Q: What does HSE06 give for ruarsite (RuAsS) in P2$_1$/c?
A: The BTE-calculated κ$_{latt}$ in the direction of easiest heat flow at 300 K (DFT-HSE06) is 48.44 W/(m K).

Q: What does r²SCAN with spin–orbit coupling give for C$_{13}$H$_{12}$Br$_2$N$_2$Zn in P$\bar{1}$?
A: The valence-band spin splitting Δ$_v$ is 0.00 meV, the valence-band spin-splitting coefficient α is 0.00 eV Å, the SOC-induced conduction-band spin splitting is 0.00 meV and the k-linear conduction-band spin-splitting coefficient is 0.00 eV Å.

Task: estimate the r2SCAN result for Pd$_4$In in C2/m.
Answer: worst-axis resistivity scaling figure of merit ρ$_0$ × λ 19.2 ×10⁻¹⁶ Ω m²

Q: What does LDA+SOC give for InBP$_2$ in P3m1?
A: The electronic density of states near the Fermi level (within about 0.2 eV) is 0.144 states/eV per atom.

Q: What does r2SCAN give for the 119Sn Mössbauer spectrum of Pt5SnSi in P4/mmm?
A: The isomer shift (IS) at the Sn site relative to CaSnO$_3$ or SnO$_2$ is 1.33 mm/s, the quadrupole splitting (QS) at the Sn site is -0.24 mm/s, the EFG tensor eigenvalue V$_{zz}$ for Sn is 2.95 ×10²¹ V/m² and the quadrupole asymmetry parameter for tin is 0.00.

Q: What does PET-OMAD-S (machine-learned potential) give for ordered Ga$_{0.5}$Al$_{0.5}$P in P$\bar{4}$m2 (+1% biaxial strain parallel to (001))?
A: The κ$_l$,avg (300 K) is 41.72 W/(m K), the phonon thermal conductivity perpendicular to the c-axis at 300 K is 44.78 W/(m K), the phonon thermal conductivity along the c-axis at 300 K is 35.59 W/(m K) and the isotopically pure lattice thermal conductivity κ$_{pure}$ at 300 K, averaged over x, y and z is 42.62 W/(m K).

Task: estimate the r²SCAN+rVV10 result for GeVTe$_6$ (201) in C2/m (terminated by half a layer of Te over Te, Te, half a layer of Te and V).
Answer: surface energy γ 0.23 J/m²

Task: estimate the r²SCAN+U result for CrUO4 in Pbcn.
Answer: n-type DOS effective mass 8.1 m₀, CB effective density of states at 300 K 5.8e+20 cm^-3, E(next same-spin CB) − E(lowest CB) 0.00 eV, spin splitting between the conduction band edges 0.46 eV, hole effective mass 7.0 m₀ and density of states effective mass of holes 11 m₀

Q: What does PBEsol give for chalcopyrite CdSiAs$_2$ in I$\bar{4}$2d?
A: The calculated E$_{gap}$ is 0.59 eV.
In experiments on CdSiAs2 (I-42d), the band gap is 1.6 eV.

Q: What does r2SCAN give for the (170) surface of Y4Ni2Zn3 in Cmmm (no spin)?
A: The surface energy γ is 1.25 J/m².

Task: estimate the r²SCAN with HSE06 band edges result for $\mathrm{Co_{U}}$ in K$_2$UO$_4$ in I4/mmm.
Answer: ε(2−/3−) − E$_v$ 2.84 eV and E$_c$ − ε(2−/3−) 1.08 eV

Q: What does r2SCAN give for Zr$_3$NbGa$_2$C$_2$ (11$\bar{2}$0) in P3m1 (thickness t = 6.5 Å)?
A: The electronic density of states near the Fermi level (within about 0.2 eV) is 0.587 states/eV per atom.

Task: estimate the r²SCAN+U result for BaMn(SeO4)2 in R-3 (at 300 K).
Answer: phonon thermal conductivity along the a axis 2.0 W/(m K), LTC along the b-axis 2.0 W/(m K) and κ$_{ph}$ ∥ c 1.6 W/(m K)

Q: What does HSE06 give for double perovskite NiMnIn$_2$O$_6$ (111) (terminated by 3 O over O, from the bulk band edges)?
A: The surface ionization potential (IP) is 7.16 eV.

Task: estimate the AM05+SOC result for AlCo$_2$Ni in P4/mmm.
Answer: total magnetic moment per atom 0.69 μB per atom

Q: What does r²SCAN with spin–orbit coupling give for CB electrons in MoN$_2$ in P$\bar{6}$m2 (remark: The undoped crystal's own electrons and holes change the coefficient by 10 μV/K or more up to 10¹⁸ per cm³ at 900 K, and the second set's often at heavier doping and lower temperature too. Those values hang on the gap, and on giving electrons and holes the same relaxation time. r2SCAN usually makes a gap too narrow. HSE06 gives these bands a gap of 1.17 eV)?
A: The thermopower at 900 K for a doping level of 1e+18 cm⁻³ is -631 uV/K, the thermopower at 900 K for a doping level of 1e+19 cm⁻³ is -566 uV/K, the thermopower at 900 K for a doping level of 1e+20 cm⁻³ is -374 uV/K and the thermopower at 900 K for a doping level of 1e+21 cm⁻³ is -204 uV/K.